Computed values

HSE06 run on CrXeF6 (P21/c) finished: calculated minimum direct energy gap = 3.46 eV, calculated SOC-corrected band gap = 3.44 eV
HSE06 run on elemental selenium (Cc) finished: calculated minimum direct energy gap = 1.37 eV, calculated SOC-corrected band gap = 1.26 eV; vs experimental value: Se (P3221): smallest direct gap 1.95 eV (at an unstated temperature); Se (hexagonal (grey, metallic), P3121): band gap 1.79 eV (300 K)
G₀W₀@PBE run on TlTaS3 (Pnma), on the r2SCAN structure finished: calculated minimum direct energy gap = 1.21 eV; vs experimental value: optical gap 0.78 eV (at an unstated temperature)
HSE06 run on Ag2HgGeTeSe3 (P1) finished: calculated minimum direct energy gap = 0.89 eV, calculated SOC-corrected band gap = 0.77 eV